{"formula": "LaAgOS", "sg": "Cmme", "case": "on the lattice of LaAuOS", "xc": "HSE06", "calculated lowest direct bandgap [eV]": 2.703}
{"formula": "silicon phosphide (SiP)", "sg": "No. 166", "xc": "HSE06+D3", "calculated lowest direct bandgap [eV]": 2.864, "experiment": "SiP (Cmc21): band gap 1.71 eV"}
{"formula": "CNH₆F", "sg": "No. 160", "case": "under biaxial strain of +1.5% in the (0001) plane", "xc": "DD-r2SCANH", "calculated lowest direct bandgap [eV]": 11.78}
{"formula": "ordered Sn₀.₅Ge₀.₅S₂", "case": "free-standing 2D crystal, using the SnGeSe₄ cell parameters", "xc": "vdW-DF-cx", "calculated lowest direct bandgap [eV]": 1.192}
{"formula": "lithium hexafluoroantimonate (LiSbF₆)", "sg": "No. 148", "xc": "HSE06", "calculated lowest direct bandgap [eV]": 7.674}
{"formula": "silver aluminum sulfide (AgAlS₂)", "sg": "No. 33", "case": "(010) facet, thickness t = 7.9 Å", "xc": "HSE06", "calculated lowest direct bandgap [eV]": 3.294, "experiment": "bulk AgAlS2 (chalcopyrite, I-42d): band gap 3.13 eV"}
{"formula": "BaHIO", "sg": "No. 186", "case": "pressure: 1.5 GPa", "xc": "evGW0@PBEsol", "calculated lowest direct bandgap [eV]": 6.194}
{"formula": "CBr4", "sg": "C2/c", "case": "at 8 GPa", "xc": "HSE06+D3", "calculated lowest direct bandgap [eV]": 3.844, "mh* (harmonic average over directions) [m0]": 1.826}
{"formula": "TlHSe", "sg": "I4mm", "case": "on the lattice of CsHSe", "xc": "HSE06", "calculated lowest direct bandgap [eV]": 2.622}
{"formula": "tungsten trioxide (WO₃)", "sg": "No. 113", "case": "under biaxial strain of +1.5% in the (001) plane", "xc": "r²SCAN", "calculated lowest direct bandgap [eV]": 2.084, "experiment": "unstrained WO3 (P21/c): smallest direct gap 3.5 eV (direct optical gap, photoelectrochemical)"}
{"formula": "HgSSeZn", "sg": "No. 9", "case": "uniaxial strain ∥ [010]: -2.4%", "xc": "DSH", "calculated lowest direct bandgap [eV]": 1.564}
{"formula": "Cu₂O₂Sr", "sg": "No. 141", "case": "uniaxial strain ∥ [110]: +1.5%", "xc": "HSE06", "calculated lowest direct bandgap [eV]": 3.228, "mh* (harmonic average over directions) [m0]": 0.848, "total energy per atom referenced to zero strain [meV atom⁻¹]": 0.478, "uniaxial stress (tension positive) [GPa]": 0.819, "experiment": "unstrained Cu2O2Sr (I41/amd): band gap 3.3 eV (298 K)"}
{"formula": "calcium pyrovanadate (Ca₂V₂O₇)", "sg": "No. 12", "xc": "r2SCAN+D3(BJ)", "calculated lowest direct bandgap [eV]": 3.730, "experiment": "Ca2V2O7 (P-1): band gap 2.67 eV (powder, UV-visible absorption edge)"}
{"formula": "ordered CrS₁.₅Se₀.₅", "sg": "No. 156", "case": "under biaxial strain of -0.5% in the (0001) plane", "xc": "HSE06+D3(BJ)", "calculated lowest direct bandgap [eV]": 0.887}
{"formula": "Cd₂Mg₆S₅Te₃", "sg": "No. 156", "case": "under biaxial strain of -1% in the (0001) plane", "xc": "B3LYP", "calculated lowest direct bandgap [eV]": 1.684}
{"formula": "B1 strontium oxide", "case": "pressure: 8 GPa", "xc": "GGA-PBEsol", "calculated lowest direct bandgap [eV]": 3.109, "experiment": "SrO (NaCl type, Fm-3m) at ambient pressure: smallest direct gap 5.79 eV (single crystal, 2 K, direct gap at X point)"}
{"formula": "chalcopyrite AgInSe2", "sg": "I-42d", "xc": "SCAN", "calculated lowest direct bandgap [eV]": 0.270, "experiment": "band gap 1.24 eV (chalcopyrite, direct)"}
{"formula": "Ba₂Cl₂MgSe₂", "sg": "No. 139", "case": "using the Ba₂MgS₂Cl₂ cell parameters", "xc": "DD-RSH-CAM", "calculated lowest direct bandgap [eV]": 4.165}
{"formula": "dry ice (carbon dioxide)", "xc": "HSE06+D3", "calculated lowest direct bandgap [eV]": 8.563, "elastic stiffness constant C44 [GPa]": 4.09}
{"formula": "ordered Rb₀.₇₅K₀.₂₅I", "sg": "No. 65", "case": "-3% biaxial (001) strain at constant perpendicular cell length", "xc": "GGA-PBEsol", "calculated lowest direct bandgap [eV]": 3.893}
{"formula": "HgMg₂S₅Zn₂", "sg": "No. 160", "xc": "HSE06", "calculated lowest direct bandgap [eV]": 2.208}
{"formula": "NaAu", "sg": "Fm-3m", "xc": "ωB97X", "calculated lowest direct bandgap [eV]": 5.476}
{"formula": "ordered Mg₀.₅Cd₀.₅S", "sg": "No. 33", "xc": "SCAN", "calculated lowest direct bandgap [eV]": 2.743}
{"formula": "La₂LiO₆Ta", "sg": "No. 14", "xc": "TM", "calculated lowest direct bandgap [eV]": 4.016}